Computed values

Measurements on RuTe2 (Pnnm) find a volume of 22.66 Å³/atom (diffraction). Within r2SCAN+rVV10, marcasite-type RuTe2 (space group Pnnm) is found to have a mean atomic volume of 22.9 Å³ per atom.
Within vdW-DF-cx, I7 Ta3 Te1 (space group P3m1, trigonal) is found to have a mean atomic volume of 31.1 Å³ per atom.
Within r2SCAN meta-GGA, MoReB2 (space group Amm2) is found to have a mean atomic volume of 10.1 Å³ per atom.
Within r2SCAN+rVV10, F2 O1 U1 (space group Cmcm, orthorhombic) is found to have a mean atomic volume of 12.2 Å³ per atom.
Within SevenNet-0 (machine-learned potential), ordered Zn₀.₅Cd₀.₅SiBi₂ (space group I4̄, tetragonal) is found to have a mean atomic volume of 33.2 Å³ per atom.
Within r2SCAN+rVV10, C6 La2 Sr1 (space group Fmmm, orthorhombic) is found to have a mean atomic volume of 17.3 Å³ per atom.
Within r2SCAN+U+rVV10, Mo2 O6 Ti1 V1 (space group R3, rhombohedral) is found to have a mean atomic volume of 11.1 Å³ per atom.
In experiments on MgCu2 (Fd-3m), the volume is 14.42 Å³/atom (diffraction). MgCu2 (space group Fd-3m) was studied in EAM (force field), where its mean atomic volume equals 15.2 Å³ per atom.
When KScF4 (C2/m) is measured, the volume is 16.71 Å³/atom (293 K, diffraction). potassium scandium tetrafluoride (space group Cmcm, orthorhombic) was studied in DFT (PBEsol), where its mean atomic volume equals 16.8 Å³ per atom.
Measurements on SrSe (Fm-3m) find a volume of 30.23 Å³/atom (diffraction). NaCl-type strontium monoselenide was studied in DFT (PBEsol), where its mean atomic volume equals 29.7 Å³ per atom.
Br1 Cl3 Cs1 (space group I4/mmm, tetragonal) was studied in r2SCAN+rVV10, where its mean atomic volume equals 32.9 Å³ per atom.
Within DFT (PBEsol), titanium monoaluminide (space group P6̄m2, hexagonal) (1 + 1 superlattice) is found to have a mean atomic volume of 16.2 Å³ per atom.
Lu2Hf2O7 (space group Cm) was studied in DFT (PBE), where its mean atomic volume equals 12.7 Å³ per atom.
Ag2 Li3 Sr1 (space group P6/mmm, hexagonal) was studied in r2SCAN meta-GGA, where its mean atomic volume equals 22.0 Å³ per atom.
Within r2SCAN meta-GGA, Ga9 Ir2 Np3 (space group Immm, orthorhombic) is found to have a mean atomic volume of 18.1 Å³ per atom.
Within r2SCAN meta-GGA, Pd2 Pt1 Y1 (space group P4₂/mmc, tetragonal) is found to have a mean atomic volume of 17.2 Å³ per atom.
Pd1 Sc1 Sn1 (space group P6̄2c, hexagonal) was studied in r2SCAN meta-GGA, where its mean atomic volume equals 19.4 Å³ per atom.
Within r2SCAN+rVV10, CuSc2InS4 (space group Cmcm) is found to have a mean atomic volume of 19.8 Å³ per atom.
Experiment gives RbPb (I41/acd) a volume of 42.93 Å³/atom (295 K, diffraction). Within r2SCAN+rVV10, RbPb (space group I41/acd) (no spin) is found to have a mean atomic volume of 42.5 Å³ per atom.
Within r2SCAN meta-GGA, Al1 Ni1 Yb1 (space group P6̄2m, hexagonal) is found to have a mean atomic volume of 17.5 Å³ per atom.
Within r2SCAN meta-GGA, Np1 Rh2 Sn1 (space group Fm3̄m, cubic) (no spin) is found to have a mean atomic volume of 18.0 Å³ per atom.
Within r2SCAN meta-GGA, Cs2AgAs2O7 (space group Cm) is found to have a mean atomic volume of 19.8 Å³ per atom.
Ni1 W3 (space group Pm3̄m, cubic) was studied in revPBE, where its mean atomic volume equals 15.1 Å³ per atom.
In experiments on LaNi5P3 (Cmcm), the volume is 13.62 Å³/atom (diffraction). Within r2SCAN meta-GGA, LaNi5P3 (space group Cmcm) is found to have a mean atomic volume of 13.4 Å³ per atom.